With r2SCAN+rVV10, we obtain for Rb₆S₂₅Ta₄ [No. 15] a cohesive energy including spin-orbit coupling of 4.15 eV per atom.
With r2SCAN, we obtain for B₄Cr₂W [No. 71] a ratio of absorption cross-section to particle volume for a small sphere suspended in water at wavelengths of 400 to 700 nm of 15 μm²/μm³ and a ratio of absorption cross-section to particle volume for a small sphere suspended in water at wavelengths of 700 to 1350 nm of 3.7 μm²/μm³.
Calculations on amorphous Hf60Lu40 oxynitride with 50% N with r2SCAN+rVV10 (remark: a learned potential made the glass) yield a mean Born charge of Hf of 4.56 e, a mean Born charge of Lu of 3.67 e, a mean Born charge of N of -3.20 e and a mean Born charge of O of -2.66 e.
With r2SCAN, we obtain for a chlorine-on-oxygen substitution (ClO) in O₀.₆Ga₀.₄ glass (site-averaged, electron reservoir at the VBM and atomic reservoirs of Cl₂ and O₂ molecules) (remark: the same calculation in HSE06 failed its lab check; a learned potential made the glass) an E_f (q = +1) of 0.37 eV and an E_f (q = -1) of 6.24 eV.
With r2SCAN+rVV10 and r2SCAN, we obtain for In₂S₃ [No. 36] an electron Fröhlich coupling constant of 0.595, a polaron binding energy for electrons of 21 meV, an electron-polaron mass m_pol of 0.20 m_0 and a mean energy of the longitudinal polar phonons of 35 meV.
Calculations on Ge₂MgNa₄Se₆ [No. 5] with HSE06 yield a calculated minimum direct energy gap of 2.87 eV and a calculated band-gap energy (incl. SOC) of 2.80 eV. In experiments on it, the band gap is 2.53 eV and the band gap is 2.53 eV (UV-vis-NIR diffuse reflectance).
Calculations on the (010) surface of perovskite CaIrO₃ (O-terminated, with Ir beneath) with r2SCAN yield an electron work function of 5.42 eV.
With r2SCAN, we obtain for N₂TaU [No. 62] a plasma frequency of 1.81 eV, an rms Fermi velocity ⟨v_F²⟩^(1/2) of 1.96 ×10⁵ m/s, a product of electrical resistivity ρ and carrier mean free path λ of 31.7 ×10⁻¹⁶ Ω m², a lowest free-carrier plasma energy of 1.47 eV, a largest principal plasma frequency of 2.30 eV and a resistivity–mean free path product along the best axis of 20.5 ×10⁻¹⁶ Ω m².
Calculations on the (401̄) surface of S₆SnTe₂ [No. 12] (S-terminated, with Te beneath, from the bulk band edges) with HSE06 yield a surface ionisation energy of 6.00 eV.
Calculations on BiO₆ScZn₂ [No. 146] with r2SCAN yield a largest phonon frequency in the Brillouin zone of 654 cm^-1, a maximum longitudinal phonon frequency at the Gamma point of 653 cm^-1, a phonon band center of 323 cm^-1, an equivalent Debye temperature for the first phonon frequency moment of 620 K, a largest gap in the vibrational density of states (VDOS) of 41 cm^-1 and a zero-point energy (ZPE) of 60.1 meV/atom.
With r2SCAN+rVV10 with HSE06 band edges, we obtain for a nitrogen-on-oxygen substitution (NO) in beta-OPb [No. 57] a full width at half maximum of the emission band at 300 K for electron capture at charge 0 of 0.38 eV.
With r2SCAN, we obtain for MnNaS₄Ti [No. 10] a mean Bader basin volume V_Bader of Na of 9.8 Å^3, a mean Bader basin volume V_Bader of Mn of 9.8 Å^3, a mean Bader basin volume V_Bader of Ti of 8.8 Å^3 and a mean Bader basin volume V_Bader of S of 28.9 Å^3.
With r2SCAN, we obtain for AuCuMgRh [No. 47] a mean imaginary dielectric constant ε₂ due to interband transitions at wavelengths of 800 to 2500 nm of 28.
Calculations on Eu₄I₃P₂ [No. 164] with r2SCAN+rVV10 yield a calculated energy gap of 0.00 eV.
Calculations on GaISe [No. 29] with r2SCAN + spin-orbit coupling yield a valence-band spin splitting of 10 meV, a k-linear spin-splitting coefficient of the valence band of 0.26 eV Å, a magnitude of the conduction-band spin splitting of 0.00 meV and a k-linear conduction-band spin-splitting coefficient of 0.06 eV Å.
Calculations on BaCoFe₇O₂₄Sr₇ [No. 160] with r2SCAN+U yield an electric field gradient (EFG) V_zz at barium nuclei of -0.12 ×10²¹ V/m², an asymmetry parameter η of the Ba EFG tensor of 0.00, a size of the Ba NMR quadrupolar coupling C_Q of 0.704 MHz, a highest ν_NQR(Ba) of 0.352 MHz, an electric field gradient (EFG) V_zz at cobalt nuclei of -19.1 ×10²¹ V/m² and an asymmetry parameter η of the Co EFG tensor of 0.00.
Calculations on Mn3FeNi2 [P4/mmm] (+3% biaxial strain in the (110) plane) with PBEsol yield a magnetization M of 2.01 μB/atom.
Calculations on Al₆Ni₆Sc [No. 71] with r2SCAN yield a K_0 of 157 GPa.
With r2SCAN+U, we obtain for BiCa₂CrO₆ [No. 11] (T = 300 K) a median mean free path Λ of thermal energy carriers of 35 nm, a median velocity of the phonons responsible for heat conduction of 3.2 km/s and a median lifetime of heat-carrying phonons of 8.1 ps.
With PET-OMat-S (machine-learned potential), we obtain for ordered Na₁.₇₅Li₀.₂₅Te [No. 215] a modulus of rigidity (Hill average) of 10.07 GPa, a Young's modulus (Voigt–Reuss–Hill average) of 25.64 GPa, a highest phonon frequency at q = 0 for the cell used in the calculation of 219.9 cm^-1, a mixing energy relative to Li₂Te and Na₂Te in the Fm3̄m structure of 14.94 meV/atom, a VRH Poisson's ratio of 0.273 and an aggregate compressional wave velocity V_P of 3.301 km/s.
Calculations on Y₄Zn [No. 12] with r2SCAN yield a fractional change in magnetic moment per fractional change in volume of 0.21 and a bulk modulus (K) of 44.3 GPa.
With r2SCAN+rVV10, we obtain for Ag₂CdGeTe₄ [No. 82] a ρ of 5.97 g/cm3, an energy relative to competing phases of 6 meV/atom and a cohesion energy of 2.89 eV per atom.
Calculations on a missing oxygen atom (VO) in B1 OSr (under the most favorable growth conditions for the defect) with r2SCAN with HSE06 band edges (remark: further charges may be stable) yield a formation energy at the VBM for charge state +2 of -5.15 eV, a formation energy at the VBM for charge state +1 of -2.96 eV and a formation energy at the VBM for charge state 0 of 0.98 eV.
Calculations on Al₃HfIr₂NiZr₂ [No. 38] with r2SCAN yield a ρ × λ (worst axis) of 59.9 ×10⁻¹⁶ Ω m².